First-principles data

thallium(I) orthovanadate (P63) by r2SCAN+rVV10 -> net spin moment 0.00 μ_B/atom
AgNi(CO3)2 (C2/c) by r2SCAN+U -> net spin moment 0.00 μ_B/atom
Sc3Cu (Cmcm) by r2SCAN -> net spin moment 0.32 μ_B/atom
LaCuF6 (R-3m) by r2SCANh -> net spin moment 0.25 μ_B/atom
La3C12As2 (P-3m1) by r2SCAN+D4 -> net spin moment 0.00 μ_B/atom
Tl3PuS3 (P21/m) by r2SCAN+rVV10 -> net spin moment 0.71 μ_B/atom
YbNi5 (P6/mmm) by r2SCAN (remark: the magnetic order is undecided) -> net spin moment 0.46 μ_B/atom; vs observed: saturation moment per atom 0.6 μB (CaCu5 type, along c, saturation moment per rare earth ion, Ni non-magnetic)
CoPd (Pm-3m), using the CoNi cell parameters by mBEEF -> net spin moment 1.15 μ_B/atom; vs observed: unstrained CoPd (alloy, Fm-3m): saturation moment per atom 1.165 μB (magnetic induction)
Mn2Fe3Sn3 (Pmmm) by mBEEF -> net spin moment 1.69 μ_B/atom
Zn10Si9As12P4Te4 (I-4) by r2SCANh -> net spin moment 0.00 μ_B/atom
Li5SbO5 (C2/m) by PBE0 -> net spin moment 0.00 μ_B/atom
CoMn2FeN4 (I-4) by r2SCAN -> net spin moment 0.12 μ_B/atom
CuCd2Cl6 (C2/m) by r2SCAN+rVV10 -> net spin moment 0.11 μ_B/atom
K6Cu2O5 (C2/m) by r2SCAN -> net spin moment 0.00 μ_B/atom
Na4LiPu3O12 (Im-3m) by r2SCAN -> net spin moment 0.15 μ_B/atom
Ti2VRu (P4/mmm) by r2SCAN -> net spin moment 0.00 μ_B/atom